Task: estimate the r2SCAN+U result for hexagonal BaCoO3.
Answer: volume 13 Å³ per atom
When BaCoO3 (P-6m2) is measured, the volume is 13.11 Å³/atom (diffraction).

Task: estimate the DFT (PBEsol) result for Fe3CoPd2 in P4/mmm, tetragonal.
Answer: density of states within about 0.2 eV of the Fermi level 0.898 states/eV per atom, spin polarisation near the Fermi level -68.03 %, shear modulus (Hill average) 83.65 GPa, Young's modulus (Hill average) 220.2 GPa, elastic constant C11 321.5 GPa and elastic constant C12 94.40 GPa

Q: What does PBE+U give for Gd2Ru4Ge5 in Cmcm, orthorhombic?
A: The net moment is 0.0 μB per atom.

Task: estimate the r2SCAN+SOC result for ordered Ba0.5Sr0.5F in R-3m, rhombohedral (+3% equibiaxial strain in (0001)).
Answer: volume 30 Å³ per atom

Task: estimate the Meep, on r2SCAN with the gap of HSE06 result for Sr2Bi2O2Te3 in C2/m, monoclinic.
Answer: wire grid's extinction ratio at 248 nm 16.3 dB and wire grid's transmittance at 248 nm 40 %

Task: estimate the HSEsol result for ordered Mg0.2Cd0.4Zn0.4S in Imm2, orthorhombic.
Answer: volume 22 Å³ per atom

Task: estimate the r2SCAN+rVV10 result for C14H19BF2O3 in P-1, triclinic.
Answer: mean electron mass 11.00 electron masses

Q: What does OFR2 give for CuPbSiP3 in Cm, monoclinic (remark: doubtful: it includes the strain energy of another functional's geometry)?
A: The energy of formation is 0.0 eV per atom.

Q: What does DFT (r2SCAN) give for La3Mg4Ni4 in Immm, orthorhombic?
A: The colour CIELAB (L*) is 82, the colour CIELAB (a*) is 1, the colour CIELAB (b*) is 2 and the colour CIELAB (C*) is 2.

Q: What does DFT (r2SCAN) give for MnNi15Zn4 in P4/mmm?
A: The magnetisation is 0.56 T and the spin polarisation at Fermi level is -50 %.

Task: estimate the optB88-vdW result for a BaMnCoP2(100) slab in I-4m2, tetragonal (7.6 Å slab).
Answer: work function 3.4 eV

Task: estimate the DFT (r2SCAN) result for SrMgAg2Zn2 in P-3m1, trigonal.
Answer: lowest optical phonon at the zone centre (negative if imaginary) 62.77 cm⁻¹

Task: estimate the hybrid DFT (HSE06) result for AuInTe4 in C2/m, monoclinic (+1.5% equibiaxial strain in (001)).
Answer: computed band gap 0.0 eV

Task: estimate the DFT (PBEsol) result for Ba3P2O2S6 in P-3m1, trigonal (remark: doubtful).
Answer: hole mass (harmonic mean over directions) 0.701 m_e

Q: What does DFT (r2SCAN) give for ScAsSe in Pnma, orthorhombic?
A: The band centre from the valence band top (filled shells, Se 4p) is -3.30 eV.

Q: What does r2SCAN+U give for BaMnF5 in P2_12_12_1, orthorhombic (at 300 kelvin)?
A: The frequency below which heat is carried in 100 nm grains (50%) is 46 cm-1 and the frequency below which heat is carried in 100 nm grains (90%) is 154 cm-1.

Task: estimate the DFT (r2SCAN) result for Lu2Ir3Si5 in Ibam, orthorhombic.
Answer: resistivity times mean free path along worst axis 34.8 ×10⁻¹⁶ Ω m²

Task: estimate the r2SCAN+U result for Ca24Co5CrO36 in P-3.
Answer: energy of formation -2.7 eV per atom

Task: estimate the DFT (r2SCAN) result for Ni5Au2Sn in I4/mmm, tetragonal (remark: doubtful: it includes the strain energy of another functional's geometry).
Answer: energy of formation 0.0 eV per atom

Q: What does HSE06 + SOC give for ullmannite-type BiIrS?
A: The undoped carriers of each sign (600 K) is 1.3e+15 per cm³ and the undoped carriers of each sign (900 K) is 1.4e+17 per cm³.

Task: estimate the MACE-MPA-0 (machine-learned potential) result for NaLi2MoF6 in R-3, rhombohedral.
Answer: volume 13 Å³ per atom

Q: What does GW (G0W0 from r2SCAN) give for InS in C2/m?
A: The computed band gap is 1.8 eV.
When InS (β, orthorhombic, Pnnm) is measured, the band gap is 2.07 eV (indirect).

Q: What does r2SCAN+U give for InCrTeO6 in P-31c?
A: The bulk over shear modulus is 2.01, the longitudinal sound speed is 6.82 km/s, the transverse sound speed is 3.73 km/s, the mean sound speed is 4.16 km/s, the Debye temperature is 550 K and the minimum lattice thermal conductivity is 1.6 W/(m K).

Q: What does hybrid DFT (HSE06) give for HoAl3 in Pm-3m?
A: The undoped Seebeck coefficient with scattering by density of states (300 K) is 3 μV/K, the undoped Seebeck coefficient with scattering by density of states (600 K) is 3 μV/K and the undoped Seebeck coefficient with scattering by density of states (900 K) is 3 μV/K.

Q: What does r2SCAN + SOC give for holes in CuZnGaSe3 in Cm, monoclinic (remark: The undoped crystal's own electrons and holes change the coefficient by 10 μV/K or more up to 10¹⁸ per cm³ at 600 K and up to 10¹⁹ at 900 K, and the second set's often at heavier doping and lower temperature too. Those values, of which some even have their sign reversed, hang on the gap, and on giving electrons and holes the same relaxation time. r2SCAN usually makes a gap too narrow. HSE06 gives these bands a gap of 1.17 eV)?
A: The highest power factor over relaxation time (300 K) is 12 ×10¹⁰ W/(m K² s), the highest power factor over relaxation time (600 K) is 22 ×10¹⁰ W/(m K² s) and the highest power factor over relaxation time (900 K) is 31 ×10¹⁰ W/(m K² s).

Task: estimate the DFT (r2SCAN) result for Nb2MnPt3 in Cmmm, orthorhombic.
Answer: states at the Fermi level per eV per atom of its element (Nb 4d) 0.86, states at the Fermi level per eV per atom of its element (Mn 3d) 0.43 and states at the Fermi level per eV per atom of its element (Pt 5d) 0.31

Q: What does hybrid DFT (HSE06) give for BaCuF5 in Imma, orthorhombic?
A: The computed least direct gap is 3.52 eV.

Q: What does DFT (r2SCAN) give for Ti2Rh2In in P4/mbm, tetragonal?
A: The field gradient Vzz (In) is 9.46 ×10²¹ V/m², the field gradient's asymmetry (In) is 0.00, the quadrupole coupling size (In) is 177 MHz and the highest NQR line (In) is 29.4 MHz.

Q: What does DFT (r2SCAN) give for rock-salt CdS in Fm-3m?
A: The net moment is 0.0 μB per atom.

Q: What does hybrid DFT (HSE06) give for InCrF6 in R-3?
A: The energy of formation is -2.9 eV per atom.

Q: What does DFT (r2SCAN) give for SrPd2In2 in I4/mmm?
A: The density is 7.47 g/cm³.

Q: What does r2SCAN+rVV10 give for Ba5As2OSe in Cmc2_1, orthorhombic?
A: The bulk modulus is 32 GPa.